Computed values

formula  symmetry  case  method  calculated minimum direct band gap [eV]  expt.
LiHf2N3  P-3m1  -  PBEsol  2.628  -
SrHfO3  Cmcm  +3% biaxial strain parallel to (001), zero out-of-plane strain  r²SCAN-L  3.444  SrHfO3 (Pnma): band gap 6.1 eV (film, spectroscopic ellipsometry)